[r²SCANh] ferroelectric BaAl2O4: calculated minimum direct energy gap = 5.65 eV, calculated Eg (with SOC) = 5.60 eV, crystallographic density Dx = 4.10 g/cm3, decomposition energy (negative if stable) = -24 meV atom⁻¹ [experiment: optical gap 6.5 eV (roughly, at 10 K, by ultraviolet excitation spectroscopy, on a powder)]
[DFT-r2SCAN] LiMoO2(PO4) [P21/c, monoclinic] (remark: without LO-TO splitting): highest Γ-point phonon frequency = 1141 1/cm
[r²SCAN+rVV10] LiY4BiS8 [R3m]: average electron effective mass = 0.70 m₀
[r²SCAN with HSE06 band edges] ordered Ga0.875Al0.125P [F-43m, cubic], Mg-for-Al substitution (MgAl): (0/−) CTL above the VBM = 0.07 eV, (0/−) CTL below the CBM = 2.20 eV
[a dielectric-dependent hybrid + SOC] CaTiO3–BaxPb1−xTiO3 (x = 0.5) heterointerface, strained to SrTiO3 (001): valence-band offset (CaTiO3 minus Ba0.5Pb0.5TiO3) = -0.983 eV, calculated band gap Eg of CaTiO3 = 3.834 eV, calculated band gap Eg of Ba0.5Pb0.5TiO3 = 2.465 eV
[DFT-r2SCAN] Zn2AlO2N [Cmc21, orthorhombic] (remark: signs depend on the cell's orientation): d33 (SHG) = 5.72 pm/V, d31 (SHG) = -1.53 pm/V, d32 (SHG) = 0.28 pm/V
[DFT-r2SCAN] VW4Cr [P4/mmm, tetragonal]: bulk resistivity times mean free path along the axis where the product is largest = 10.0 ×10⁻¹⁶ Ω m²
[HISS+SOC] Ti3S [P6322, hexagonal], in the unit cell of Zr3S: calculated electronic band gap = 0.00 eV [experiment: unstrained Ti3S (phase not stated): band gap 0 eV (metallic, no gap)]
[DFT-r2SCAN] Ti2Al [P63/mmc, hexagonal]: zz component of the Al electric-field-gradient tensor in its principal axis system = 0.80 ×10²¹ V/m², η of the EFG at Al = 0.00, size of the Al NMR quadrupolar coupling CQ = 2.83 MHz, position of the highest-frequency peak in the aluminum NQR spectrum = 0.850 MHz
[DFT-r2SCAN] YMnS3 [Pnma, orthorhombic]: density of states at the Fermi level = 0.11 per eV per atom
[DFT-r2SCAN] Tl4CdNb2O8 [P-1, triclinic]: calculated Kane energy parameter of the lowest vertical band-to-band transition = 0.24 eV
[DFT-HSE06] TlMgTeI [P3m1, trigonal]: calculated minimum direct energy gap = 2.78 eV, calculated Eg (with SOC) = 2.01 eV, calculated minimum direct band gap with spin-orbit coupling = 2.53 eV